Simulation summary

Compound & Symmetry & Case & Method & Remark & Result & experimental value \\
\hline
orthorhombic Ru5Si3(010) on a B1 MgO(100) substrate & - & - & r2SCAN+rVV10 & - & minimum distance across the interface d_min 1.83 Å; interface dipole 1.84 eV & - \\
Ca4PtO6 & R-3c & hole carriers & r2SCAN+SOC & The holes are so heavy that they may hop rather than move in bands, which the calculation assumes & highest power factor normalised by the relaxation time at 300 K 6.9 ×10¹⁰ W/(m K² s); highest power factor normalised by the relaxation time at 600 K 7.0 ×10¹⁰ W/(m K² s); highest power factor normalised by the relaxation time at 900 K 6.5 ×10¹⁰ W/(m K² s) & - \\
Ag3PSe4 & Pmn21 & - & HSE06+SOC & - & intrinsic thermopower at 900 K -562 μV/K & - \\
Sc4Co3Pt & Pmmm & - & r²SCAN & - & real part of the dielectric constant at a wavelength of 633 nm 5.0; imaginary permittivity ε″ at 633 nm 18 & - \\
Ca2Zn & I4/mmm & - & r2SCAN with the coupling to phonons & - & electronic heat capacity coefficient calculated with r2SCAN, after any correction for spin-orbit interaction 7.43 mJ/(mol K²) & - \\
C28H20N2O2S2 & P21/c & - & rVV10 & - & cell volume per atom 10 Å³/atom & volume 10.08 Å³/atom (123 K, diffraction) \\
Dy3Li3Si2Ge & P-62m & - & PBEsol & - & formation energy from the elements -0.6 eV per atom & - \\
Tl3Ce2YS6 & C2/m & - & r2SCAN+rVV10 & - & magnetisation μ0M 0.071 T & - \\
Sr2PdAu3 & Pmm2 & - & r²SCAN & - & strontium 4d density of states at the Fermi energy per eV per strontium atom 0.35; palladium 4d density of states at the Fermi energy per eV per palladium atom 0.23; gold 5d density of states at the Fermi energy per eV per gold atom 0.067 & - \\
In3AlP4 & P-43m & - & HSEsol & - & formation energy from the elements -0.4 eV per atom & - \\
AcInOTe2 & P4/nmm & - & r²SCAN & - & calculated direct band gap 0.541 eV & - \\
TaPd6Ga & P4/mmm & - & r²SCAN & - & real part of the dielectric constant at a wavelength of 633 nm 5.1; imaginary permittivity ε″ at 633 nm 35 & - \\
C3H5CuIN3S & P21/c & - & r2SCAN+rVV10 & - & energy above the convex hull 214 meV/atom; cohesive energy 4.22 eV per atom; volumetric mass density 2.77 g/cm³; spin-orbit-corrected formation energy per atom -0.084 eV per atom & - \\
LiAsO2 & P21/m & - & PBEsol+D3(BJ) & doubtful: it relaxed to a cell whose proportions differ from the given one's by over 8% & formation energy from the elements -1.5 eV per atom & - \\
C & Fd-3m & [110]–[001] shear strain: +3% & LDA & - & energy difference ΔE with respect to the unstrained lattice 9.162 meV/atom; stress in shear 17.58 GPa & - \\
HgSn3S2Te2 & Cm & - & PET-OMat-S (machine-learned potential) & - & formation energy from the elements -0.2 eV per atom & - \\
YbCuBi & P63mc & - & HSE06+SOC & - & intrinsic carrier conc. (T = 300 K) 1.8e+20 per cm³; intrinsic carrier conc. (T = 600 K) 1.9e+20 per cm³; intrinsic carrier conc. (T = 900 K) 2e+20 per cm³ & - \\
szomolnokite (FeSO4·H2O) & - & - & r2SCAN+U & - & calculated bandgap energy 3.7 eV & - \\
Sr2MnPt4Si3 & P-4m2 & - & r²SCAN & - & ρ × λ (worst axis) 110 ×10⁻¹⁶ Ω m² & - \\
CsKCaBrI3 & Imm2 & - & PBEsol & - & lowest zone-center optical phonon frequency (negative if imaginary) -41.34 1/cm; mean clamped-ion dielectric constant 3.176; long-wavelength index of refraction (isotropic average) 1.782 & - \\
C18H20N8O2Pt & P-1 & - & r2SCAN+rVV10 & - & shortest O–H distance 0.97 Å; shortest N–H distance 1.03 Å; shortest C–H distance 1.08 Å; shortest C–N distance 1.16 Å; shortest C–C distance 1.38 Å; shortest Pt–C distance 1.97 Å & - \\
PtPd3Bi8 & R-3 & (0001) slab, 11.7 Å thick layer & r2SCAN+SOC & - & D(E) averaged from about 0.2 eV below to about 0.2 eV above EF 0.450 states/eV per atom & - \\
BaCuMg2Se4 & Cmcm & - & r²SCAN & - & shortest Cu–Se distance 2.38 Å; shortest Mg–Se distance 2.74 Å; shortest Ba–Se distance 3.22 Å & - \\
I41/amd ZrSiO4(100) on P-421m BaS3(100) & - & - & r2SCAN+rVV10 & - & work of separation (WoS) 0.59 J/m^2; minimum distance across the interface d_min 2.43 Å; interface dipole -0.12 eV & - \\